BeNaAs (No. 187); PBEsol+D3(BJ); cell volume per atom: 17.9 Å^3/atom [measured: BeNaAs (P63/mmc): volume 18.85 Å³/atom (diffraction)]
PdFeTi2As2 (No. 122), P = 2.5 GPa; DFT (PBEsol); cell volume per atom: 15.4 Å^3/atom
PuTlO4 (No. 14); r2SCAN meta-GGA; first-neighbor distance r(Pu–O): 1.82 angstrom; first-neighbor distance r(Tl–O): 2.76 angstrom
RuSn2 (I4/mcm); PBEsol with spin–orbit coupling; resistivity temperature coefficient α at room temperature: 0.35 % per K; ρ(77 K): 4.6 μΩ·cm; resistivity of a 8 nm nanowire along the most favorable of the three axes at room temperature: 33 μΩ·cm; current-weighted average electron MFP ⟨ℓ⟩ at room temperature: 5.3 nm; Drude scattering time τ at room temperature: 7.6 fs; electronic part of the thermal conductivity at room temperature derived from the electrical resistivity via the W–F law: 32 W/(m K)
GaLiK2F6 (No. 225), F self-interstitial, at the allowed chemical potentials that minimize its formation energy; r²SCAN with HSE06 band edges; formation energy E_f of the defect with charge 0 for a Fermi level at the top of the valence band: 2.53 eV; formation energy E_f of the defect with charge -1 for a Fermi level at the top of the valence band: 6.10 eV
AuPd2Si4 (No. 166); r2SCAN meta-GGA; interband contribution to ε2 at 0.5 eV: 69; interband contribution to ε2 at 0.75 eV: 35; interband contribution to ε2 at 1 eV: 29; interband contribution to ε2 at 1.25 eV: 27; interband contribution to ε2 at 1.5 eV: 22; interband contribution to ε2 at 2 eV: 16
AgInTeSe (I212121); r²SCAN+rVV10 and r²SCAN; single-crystal elastic constant C11: 56.7 GPa; single-crystal elastic constant C12: 43.3 GPa; single-crystal elastic constant C13: 42.3 GPa; single-crystal elastic constant C22: 61.2 GPa; single-crystal elastic constant C23: 44.3 GPa; single-crystal elastic constant C33: 57.1 GPa
Nb3Ca5O12 (No. 2); r2SCAN meta-GGA; cell volume per atom: 12.6 Å^3/atom
Li3GdAt6 (C2); r²SCAN+rVV10; first-neighbor distance r(Li–At): 2.99 angstrom; first-neighbor distance r(Gd–At): 3.14 angstrom
Ni2Ta2GeSi (No. 26), As substituting for Si, 1 in every 4 substituted; r2SCAN meta-GGA; substitutional energy: 0.64 eV
Ga3CuLa (No. 119); r2SCAN meta-GGA; density of states at the Fermi level: 0.27 per eV per atom
Co4HoBaO7 (No. 36); HSE06 hybrid DFT (remark: 4f moments left out); maximum absolute site-projected moment within Co spheres: 2.86 Bohr magnetons; maximum absolute site-projected moment within O spheres: 0.14 Bohr magnetons
BaMg2Bi2 (P-3m1), (11-22) surface; r2SCAN meta-GGA; surface energy per unit area: 0.55 J m⁻²
2H-WSe2, N–Ta defect pair (N_Se–Ta_W); HSE06 hybrid DFT (remark: shallow levels aren't counted); most positive stable charge state: 0 e; q_min (most negative stable charge): -2 e
Tl3Eu (No. 194); r2SCAN meta-GGA; N(EF) including spin-orbit coupling: 0.72 per eV per atom
ZnZrIrNi (F-43m), on the lattice of MgZrIrNi; HSE06 hybrid DFT; frequency of the lowest Γ-point optical mode (negative values denote imaginary frequencies): 136.1 cm-1